Computed values

Task: estimate the r2SCAN+rVV10 result for GaInS$_{3}$(10$\bar{1}$1) surface in P31c, No. 159 (remark: perhaps lowered by a distortion).
Answer: surface energy σ 0.65 J/m2

Q: What does r²SCAN give for La2Zn4Ga3Si in P-4m2?
A: The reflectivity at 450 nm is 58 %, the reflectivity at 550 nm is 58 %, the reflectivity at 633 nm is 58 % and the reflectivity at 650 nm is 57 %.

Task: estimate the r2SCAN+U result for SnMnK$_{2}$F$_{6}$ in R$\bar{3}$, No. 148.
Answer: distance to the convex hull 95 meV per atom, mass density 3.64 g/cm^3 and E$_{form}$ (SOC) -2.781 eV/atom

Q: What does r²SCAN give for IrRh$_{3}$Nb$_{4}$ in Pmmm, No. 47?
A: The reflectivity at 450 nm is 62 %, the reflectivity at 550 nm is 62 %, the reflectivity at 633 nm is 58 % and the reflectivity at 650 nm is 58 %.

Q: What does r²SCAN give for YOF in P21/c?
A: The mass-specific heat capacity at room temperature is 0.505 J/g·K.

Q: What does r²SCAN give for TaPd5Al in P4/mmm?
A: The bare intraband plasma frequency ħω_p is 2.92 eV, the minimum unscreened ħω_p over polarizations is 2.02 eV, the lowest plasmon energy is 9.87 eV, the solar absorptivity of the opaque material is 43 %, the visible light transmittance of a 10 nm film is 9 % and the hyperbolic window width is 0.00 eV.

Q: What does HSE06+SOC give for an In$_{0.5625}$Al$_{0.4375}$As$_{0.5625}$P$_{0.4375}$/Al$_{0.125}$In$_{0.875}$P heterostructure, strained to InP (001)?
A: The conduction band offset of Al0.125In0.875P with respect to In0.5625Al0.4375As0.5625P0.4375 is -0.158 eV, the valence band offset of In0.5625Al0.4375As0.5625P0.4375 with respect to Al0.125In0.875P is 0.117 eV, the theoretical band gap of In$_{0.5625}$Al$_{0.4375}$As$_{0.5625}$P$_{0.4375}$ is 1.614 eV and the theoretical band gap of Al0.125In0.875P is 1.573 eV.

Task: estimate the GGA-PBEsol result for PbCuY in P6$_{3}$/mmc, No. 194.
Answer: theoretical electronic band gap 0.00 eV

Task: estimate the r²SCAN result for Al$_{4}$Zn$_{3}$PtLa$_{2}$ in P$\bar{4}$m2, No. 115.
Answer: nearest-neighbour bond length d(Pt–Al) 2.52 angstrom, nearest-neighbour bond length d(Zn–Al) 2.52 angstrom and nearest-neighbour bond length d(La–Zn) 3.29 angstrom

Task: estimate the HSE result for AlNi$_{2}$V in P4/mmm, No. 123 (under biaxial strain of +2% in the (001) plane).
Answer: frequency of the lowest Γ-point optical mode (negative values denote imaginary frequencies) 166.7 cm⁻¹

Q: What does r2SCAN+rVV10 give for Fm-3m Ca(111) on P-6m2 TaN(10-10), fit 2?
A: The work of separation (WoS) is 2.09 J/m2, the shortest distance across the interface is 2.36 angstrom and the work function of Ca minus that of TaN is -2.44 eV.

Task: estimate the r²SCAN result for Hf2WGa2 in P4/mbm.
Answer: N(E$_{F}$) with SOC 0.49 per eV per atom

Q: What does r²SCAN give for CeBN in Cmcm, No. 63 (without spin polarization)?
A: The shear modulus is 118 GPa and the elastic modulus is 288 GPa.

Task: estimate the r2SCAN+U result for MoCdRbF$_{6}$ in Imma, No. 74.
Answer: m$_{e}$*[100] 0.57 m_0, effective electron mass in the c direction 0.61 m_0 and m$_{e}$* along b 0.71 m_0

Task: estimate the r2SCAN+rVV10 result for SnMnBaS$_{4}$ in Fdd2, No. 43.
Answer: C44 13.7 GPa, C55 20.5 GPa and C66 15.5 GPa

Q: What does r2SCAN+rVV10 give for Be2(BO3)(OH) in C2?
A: The average volume per atom is 9.2 Å3/atom.
As measured, Be2(BO3)(OH) (Pbca) has a volume of 8.27 Å³/atom (diffraction).